1. Mg2H2O3 (space group P-3m1): optB88-vdW volume 8.7 Å³ per atom
2. cubic perovskite cesium calcium bromide: GGA-PBE volume 38.4 Å³ per atom
3. BaSr3N2Br2 (space group Pm): PET-OMAD-S (machine-learned potential) volume 25.0 Å³ per atom
4. body-centered cubic tungsten: GGA-PBEsol volume 15.7 Å³ per atom [observed: volume 15.85 Å³/atom (298 K, diffraction)]
5. hexagonal hafnium nitride (space group P63/mmc): r²SCAN+rVV10 volume 12.0 Å³ per atom [observed: HfN (Fm-3m): volume 11.53 Å³/atom (diffraction)]
6. T2-MgAl2C2 (space group P-3m1), +2% uniaxial strain along [11-20]: PET-OMat-S (machine-learned potential) volume 11.7 Å³ per atom [observed: unstrained MgAl2C2 (P-3m1): volume 11.49 Å³/atom (298 K, diffraction)]
7. tetragonal LaNi2Sn2 (space group P4/nmm): r²SCAN volume 20.3 Å³ per atom
8. hexagonal LaPdSb (space group P63mc): r²SCAN volume 25.5 Å³ per atom
9. Ruddlesden-Popper barium orthoplumbate (space group I4/mmm): r²SCAN+rVV10 volume 17.5 Å³ per atom [observed: volume 17.53 Å³/atom (diffraction)]
10. CsKH2 (space group P4/mmm): DFT-LDA volume 25.0 Å³ per atom
11. rhombohedral CGePb2 (space group R3m): PET-MAD-S 1.6 (machine-learned potential) volume 25.3 Å³ per atom
12. KAg2BS3 (space group Pmmn): r²SCAN+rVV10 volume 21.1 Å³ per atom
13. UO2Cl2 (space group I4/mmm): r²SCAN+rVV10 volume 24.2 Å³ per atom [observed: UO2Cl2 (Pnma): volume 20.99 Å³/atom (diffraction)]
14. orthorhombic AlAs3In3Sb (space group Pmm2): BLYP volume 31.7 Å³ per atom
15. trigonal CuScTe2 (space group P3m1): r²SCAN+rVV10 volume 25.6 Å³ per atom
16. monoclinic Mg4O6SnZn (space group P2/m), at p = 4 GPa: SevenNet-l3i5 (machine-learned potential) volume 10.6 Å³ per atom
17. rock-salt ZrC (space group Fm-3m): SCAN volume 13.0 Å³ per atom [observed: volume 12.98 Å³/atom (298 K, diffraction)]
18. trigonal AgGaO6Se2 (space group P-3m1): r²SCAN volume 15.9 Å³ per atom
19. orthorhombic GeNbPt (space group Pnma): r²SCAN volume 16.0 Å³ per atom
20. tetragonal GeNi3 (space group I4/mmm): r²SCAN volume 11.1 Å³ per atom
21. α-aluminum, +0.8% biaxial strain parallel to (111): AM05 volume 16.2 Å³ per atom [observed: unstrained Al (Fm-3m): volume 16.60 Å³/atom (diffraction)]
22. tetragonal Mn5N2 (space group I4/mmm): r²SCAN volume 11.5 Å³ per atom
23. rhombohedral CrHf2InSe6 (space group R-3): r²SCAN volume 28.9 Å³ per atom
24. orthorhombic Ag3AuCu2Sn2 (space group Amm2), at p = 5 GPa: MACE-MPA-0 (machine-learned potential) volume 17.0 Å³ per atom
25. hexagonal AuCuSr (space group P-6m2): r²SCAN+rVV10 volume 23.3 Å³ per atom
26. β-BaCu2S2: GGA-PBE volume 19.4 Å³ per atom [observed: BaCu2S2 (Pnma): volume 19.67 Å³/atom (diffraction)]
27. HfMo2 (space group Fd-3m): GGA-PBE volume 18.1 Å³ per atom [observed: volume 17.90 Å³/atom (diffraction)]
28. Ac5CoSe4 (space group R-3m): GGA-PBEsol volume 29.8 Å³ per atom
29. orthorhombic antimony trifluoride (space group Ama2): r²SCAN+rVV10 volume 15.5 Å³ per atom [observed: volume 16.76 Å³/atom (diffraction)]
30. rock-salt NbC (space group Fm-3m), +1.6% biaxial strain in the (001) plane: GGA-PBEsol volume 11.3 Å³ per atom [observed: unstrained NbC (Fm-3m): volume 11.16 Å³/atom (diffraction)]
31. Cu4Hf3O8 (space group R-3m): GGA-PBE volume 14.3 Å³ per atom
32. Mo2CGe (space group P63/mmc): AM05 volume 13.0 Å³ per atom